At the r2SCAN+rVV10 level, hexagonal Y3Pt2In3 [P-62m, #189] shows a computed Eg of 0.00 eV. At the r2SCAN+rVV10 level, monoclinic Ag3AuI8 [C2/m, #12] shows a computed Eg of 0.00 eV. According to HSE06, hexagonal LiI has a computed Eg of 5.48 eV. When LiI (P63mc) is measured, the optical gap is 6.12 eV (film, exciton spectrum). At the r2SCAN level, Ti2TaC3 [P-3m1] shows a computed Eg of 0.00 eV.